DFT results

| formula | space group | system | method | V/N [Å³/atom] | lab value |
|---|---|---|---|---|---|
| ThCl2F2 | Immm, #71 | - | r2SCAN+rVV10 | 21.5 | - |
| Ta2O5 | P-1 | - | r²SCAN | 13.8 | Ta2O5 (Pmmm): volume = 12.73 Å³/atom (diffraction) |
| sodium oxide (Na2O) | Fm-3m, #225 | - | PBE | 14.6 | volume = 14.25 Å³/atom (diffraction) |
| Pd6Au2B | P-3m1 | - | r²SCAN | 14.8 | - |
| TlTeBrCl6 | P3m1, #156 | - | r2SCAN+rVV10 | 36.7 | - |
| rock salt sodium iodide | - | - | PET-OMAD-S (machine-learned potential) | 32.9 | volume = 33.90 Å³/atom (diffraction) |
| BiBr3 | Immm | - | r2SCAN+D4 | 35.0 | BiBr3 (C2/m): volume = 36.37 Å³/atom (diffraction) |
| Ag2ZnSiO4 | Pc, #7 | - | r²SCAN | 13.0 | volume = 12.98 Å³/atom (diffraction) |
| aluminum hydride (AlH3) | R-3c, #167 | under biaxial strain of +2% in the (10-10) plane | PBE | 9.3 | unstrained AlH3 (Pnnm): volume = 9.52 Å³/atom (293 K, diffraction) |
| delta′-niobium nitride | P6_3/mmc, #194 | at p = 8 GPa | revPBE | 10.6 | NbN (P63/mmc) at ambient pressure: volume = 10.55 Å³/atom (diffraction) |
| ZrTiO4 | Pnc2 | - | r²SCAN | 11.3 | - |
| K6AuO2I | Fm-3m, #225 | - | r2SCAN+rVV10 | 28.4 | - |
| HfZr3C3N | R3m, #160 | - | r²SCAN | 12.7 | - |
| SrMgBiH | P3m1 | - | PBEsol | 23.6 | - |
| Ga27As26P | F-43m, #216 | - | r²SCAN | 22.6 | - |
| diamond-cubic germanium | - | at p = 2 GPa | PBEsol | 22.2 | Ge (Fd-3m) at ambient pressure: volume = 22.64 Å³/atom (298 K, diffraction) |
| Na4HgCd2Zn | P-4m2 | - | r²SCAN | 22.7 | - |
| rhenium hexafluoride (ReF6) | I4/m, #87 | - | r²SCAN | 17.3 | - |
| δ-hafnium nitride | - | -0.8% uniaxial strain parallel to [110] | PET-OMat-S (machine-learned potential) | 11.6 | unstrained HfN (Fm-3m): volume = 11.53 Å³/atom (diffraction) |
| LaRh2SnSi | P4/nmm | - | r²SCAN | 19.4 | - |
| AgCuI2 | P-4m2, #115 | - | HSE06 | 32.1 | - |
| Heusler HfCu2Al | Fm-3m, #225 | - | r²SCAN | 14.6 | - |
| metacinnabar (mercury sulfide) | - | - | PBE | 27.0 | volume = 25.05 Å³/atom (diffraction) |
| Au3Cd | I4/mmm, #139 | - | r²SCAN | 18.0 | Au3Cd (P4/mmm): volume = 17.46 Å³/atom (diffraction) |